Simulation summary

MgMn3SeSTe2 (Pm), on the lattice of MgCd3SeSTe2
functional: HSEsol
magnetic moment: 1.9 μB/atom

tetragonal Ba₄SrZn (P4/mmm)
functional: DFT-r2SCAN
magnetic moment: 0.0 μB/atom

Tl2NpI2Cl4 (C2/m)
functional: r2SCAN+rVV10
magnetic moment: 0.3 μB/atom

Cu3Au-type Ni₃Pt
functional: BLYP
magnetic moment: 0.6 μB/atom
expt.: saturation moment per atom 0.38 μB (Cu3Au type (L1_2), ordered, annealed, ordered; extrapolated to 0 K)

monoclinic Ta₇Se₁₂ (C2/m)
functional: r2SCAN+rVV10
magnetic moment: 0.0 μB/atom

hexagonal Ge₄Mo₃N₉ (P6₃/mmc)
functional: DFT-r2SCAN
magnetic moment: 0.0 μB/atom

monoclinic TiMnAu₆ (C2/m)
functional: DFT-r2SCAN
magnetic moment: 0.6 μB/atom

monoclinic Ba₄CuO₄ (Cm)
functional: DFT-r2SCAN
magnetic moment: 0.0 μB/atom

triclinic BaCu₃PSe₅ (P1)
functional: DFT-r2SCAN
magnetic moment: 0.0 μB/atom

orthorhombic FeB (Cmcm), [100], [001] shear strain component = +2.25%
functional: DFT-PBEsol
magnetic moment: 0.6 μB/atom
expt.: unstrained FeB (Pnma): saturation moment per atom 0.549 μB (powder, magnetometry)

orthorhombic MoI₂ (Cmce)
functional: PBE+U
remark: it relaxed far from the starting structure
magnetic moment: 0.2 μB/atom

cubic MnSb₂(001) surface (Pa3̄), 6.5 Å thick film
functional: DFT-r2SCAN
magnetic moment: 1.1 μB/atom

rhombohedral AlN (R3̄c)
functional: DFT-r2SCAN
magnetic moment: 0.0 μB/atom

Sr6TeO6F6 (R-3)
functional: DFT-r2SCAN
magnetic moment: 0.0 μB/atom

trigonal Fe₂Si (P3̄m1), [0001] axis strained by +1.6%, remaining dimensions unchanged
functional: DFT-HSE06
magnetic moment: 1.5 μB/atom

monoclinic Li₄CoSn₂S₇ (C2)
functional: PBEsol+SOC
magnetic moment: 0.2 μB/atom

orthorhombic CsNaF₂ (Pnma)
functional: r2SCAN+rVV10
magnetic moment: 0.0 μB/atom

HgCdZn2Ti9N8 (R3m)
functional: DFT-r2SCAN
magnetic moment: 0.0 μB/atom

alpha-MnS
functional: BEEF-vdW
remark: in its own antiferromagnetic order
magnetic moment: 0.0 μB/atom

tetragonal YbBi₂O₄Br (P4/mmm)
functional: DFT-r2SCAN
magnetic moment: 0.0 μB/atom

tetragonal Hf₂VPt₉ (P4/mmm)
functional: DFT-r2SCAN
magnetic moment: 0.1 μB/atom

MnP-type CoP
functional: optB88-vdW
magnetic moment: 0.0 μB/atom

ThCr2Si2-type LaCo₂Si₂
functional: DFT-r2SCAN
magnetic moment: 0.0 μB/atom

AgSn2As3 (Cc)
functional: r2SCAN+rVV10
magnetic moment: 0.0 μB/atom